Computed values

## GaAgP2Se6 (P-31c), Cl_Se, at the defect's most favorable μ limit
r²SCAN+rVV10 with HSE06 band edges results
remark: further charges may be stable
E_form at the VBM (q = +1): 0.17 eV
E_form at the VBM (q = -1): 1.94 eV

## CuLuSe2 (Pnma), lattice parameters set to ScCuSe2 values
TPSSh results
computed Eg: 1.76 eV

## PdAu3 (I4/mmm)
r²SCAN+rVV10 results
modulus of rigidity (G): 32 GPa
E-modulus: 91 GPa

## SrHg2Br6 (C2/m)
r²SCAN+rVV10 shifted to the HSE06 gap results
refractive index n (λ → ∞): 2.05
high-frequency dielectric constant ε∞: 4.21
real part of the complex refractive index at 589 nm: 2.19
zero-frequency electronic birefringence Δn(0): 0.213
birefringence at a wavelength of 589 nm: 0.286
direct-transition absorption onset at α = 1 × 10⁴ cm⁻¹: 2.54 eV

## Al2Pt7Ca3 (C2/m)
r2SCAN results
near-Fermi-level density of states (DOS, window half-width ≈ 0.4 eV): 0.409 states/eV per atom

## W7N (C2/m)
r2SCAN results
enthalpy of formation: -0.05 eV atom⁻¹

## Fe2BaAs2 (I4/mmm), v_Ba^{×}, barium chemical potential at its upper limit
r2SCAN results
formation energy before geometry optimization: 3.57 eV
total magnetic moment change ΔM: 0.0 Bohr magnetons

## Bi2AcRb3S6 (C2/m)
r²SCAN shifted to the HSE06 gap+SOC results
computed absorption onset relative to the band gap: 0.20 eV
direct-transition absorption onset at α = 10 × 10⁴ cm⁻¹: 2.69 eV
direct optical absorption coefficient α at λ = 589 nm: 0.00 per μm
ideal solar cell efficiency for a 0.5 μm thick absorber with direct absorption only: 11.5 %

## CuY2RbS4 (Cmcm)
r²SCAN shifted to the HSE06 gap results
computed absorption onset relative to the band gap: 0.58 eV
direct-transition absorption onset at α = 10 × 10⁴ cm⁻¹: 3.69 eV
direct optical absorption coefficient α at λ = 589 nm: 0.00 per μm
ideal solar cell efficiency for a 0.5 μm thick absorber with direct absorption only: 9.3 %

## inverse perovskite BaLiH3
r2SCAN results
bulk modulus K: 39 GPa

## BaIn2S2Se2 (Cccm)
r2SCAN results
lowest Γ-point phonon frequency excluding acoustic modes (imaginary reported as negative): 42.81 cm^-1
lattice thermal conductivity (κxx + κyy + κzz)/3 at room temperature: 2.268 W/(m·K)
isotropic average of the lattice thermal conductivity tensor at room temperature in the absence of isotopic disorder: 2.286 W/(m·K)

## InRb3I4 (Cmmm)
r²SCAN+rVV10 results
electron mass parallel to the c-axis: 0.33 m_e
electron effective mass along a: 0.74 m_e
conduction-band effective mass along b: 1.8 m_e

## I3Cl (Cmc2_1)
r²SCAN+rVV10 results
hole effective mass along c: 1.3 m_e
mh* along a: 1.4 m_e

## Pd2Y2B2CN (P4mm)
r2SCAN results
position of the reflectivity dip: 720 nm
reflectivity at the dip wavelength: 31 %

## SnCdMg2Se4 (Fmmm)
r2SCAN results
ρ_calc: 5.382 g/cm3
avg. NN distance rNN: 2.781 angstrom
unit-cell edge length a: 7.974 angstrom
b: 11.46 angstrom
lattice constant c: 16.09 angstrom

## SnTiSi2O7 (C2), on the lattice of SnZrSi2O7
r2SCAN results
avg. NN distance rNN: 1.729 angstrom
Ti-site bond length averaged over the 6 nearest neighbours: 2.046 angstrom

## PtMgCuSb (F-43m)
r2SCAN results
volume per atom: 16.9 Å3/atom

## ZrCuKTe3 (P2_1/m)
r²SCAN+rVV10 results
magnitude of e²qQ/h at the Cu site: 9.37 MHz
highest Cu NQR frequency: 4.68 MHz
EFG Vzz (Zr): -3.16 ×10²¹ V/m²
EFG asymmetry parameter η at the Zr site: 0.04
magnitude of e²qQ/h at the Zr site: 13.4 MHz
highest Zr NQR frequency: 4.03 MHz

## Zn9Cu2Sc (I4_1/amd)
r2SCAN results
interband part of Im ε(ω) at a photon energy of 3 eV: 23
interband part of Im ε(ω) at a photon energy of 5 eV: 4.5

## CsHgPd2F8 (P-1)
r2SCAN results
volume per atom: 17.7 Å3/atom

## ScCuS2 (P3m1), Sc_i
r²SCAN with HSE06 band edges results
remark: further charges may be stable
number of unpaired electrons in the +3 charge state: 0.00
number of unpaired electrons in the +2 charge state: 1
number of unpaired electrons in the +1 charge state: 0.00

## FeKO2 (Pna2_1), (110) slab
r²SCAN+U results
surface ionization potential (IP): 3.31 eV

## CoK5O2Se (P4/mmm)
r²SCAN+rVV10 results
magnetic moment: 0.00 Bohr magnetons per atom

## Cs4GeSb2Cl12 (R-3m), 121Sb Mössbauer spectrum
r²SCAN+rVV10 results
chemical isomer shift of antimony with respect to InSb: -9.25 mm/s
Sb quadrupole coupling constant: 2.89 mm/s
EFG Vzz (Sb): -6.59 ×10²¹ V/m²
EFG asymmetry parameter η at the Sb site: 0.00

## UCuTlTe4 (P2_1/m)
r²SCAN+rVV10 results
g(EF): 0.20 per eV per atom

## HgFr4As2 (R-3m)
r²SCAN+rVV10 results
mean Bader atomic volume of francium: 48.3 Å3
mean Bader atomic volume of mercury: 36.3 Å3
mean Bader atomic volume of arsenic: 47.8 Å3

## In4Sc5La (P4/mmm)
r2SCAN results
logarithmic volume derivative of the magnetic moment: -0.36
bulk modulus under hydrostatic loading: 58.8 GPa

## Ga3Zr2 (Fdd2), (111) slab, Ga termination above Ga and Zr
r2SCAN results
work function φ: 4.23 eV

## LiCl·H2O (Cmcm), Cl_i
r²SCAN with HSE06 band edges results
zero-phonon line for electron capture in charge state 0: 3.92 eV
reorganisation energy λ for electron capture by a centre of charge 0: 1.37 eV
luminescence band maximum for radiative capture of an electron by the defect with charge 0: 2.55 eV
emission linewidth at room temperature for electron capture by the 0 charge state: 0.87 eV

## Co3C2O10Se2 (C2/m), at T = 600 K
r²SCAN+U results
median free path of the heat carriers: 10 nm
median phonon group velocity (heat-carrying modes): 2.8 km/s
thermal-conductivity-weighted median phonon lifetime: 3.2 ps

## clinopyroxene FeLiSi2O6 (C2/c)
r²SCAN+U results
Neel temperature: 18 K
TMF: 26 K
Weiss temperature: -27 K
total magnon bandwidth W_mag: 3.0 meV
speed of the fastest magnons: 1.9 km/s
slowest spin-wave velocity vsw: 0.51 km/s
observed: FeLiSi2O6 (P21/c): Néel temperature 18.5 K (by muon-spin relaxation, on small single crystals)

## CdNaSb (Pnma)
r²SCAN+rVV10 results
u_rms(Sb) along a at 298 K: 0.130 angstrom
b-axis RMS displacement of Sb at 298 K: 0.123 angstrom
r.m.s. amplitude of thermal vibration of Sb along the c-axis at T = 298 K: 0.121 angstrom